Computed values

cubic EuTiO<sub>3</sub> by optB86b-vdW (remark: in its own antiferromagnetic order) -> magnetic moment 0.0 Bohr magnetons per atom [expt.: EuTiO3 (perovskite, slightly tetragonal at low temperature, I4/mcm): saturation moment per atom = 1.346 μB (powder, SQUID magnetometry)]
PtS (space group No. 84) by r²SCAN -> atomic volume 17 Å³/atom [expt.: PtS (P42/mmc): volume = 18.36 Å³/atom (diffraction)]
Sc<sub>8</sub>Zr (space group No. 42) by r²SCAN -> (ρλ)_max (worst transport axis) 37.9 ×10⁻¹⁶ Ω m², spin polarization P of the electric current 29 %
LaPt<sub>2</sub>B<sub>2</sub>C (100) surface (space group No. 139), film thickness 9.6 Å by PBEsol -> WF 4.3 eV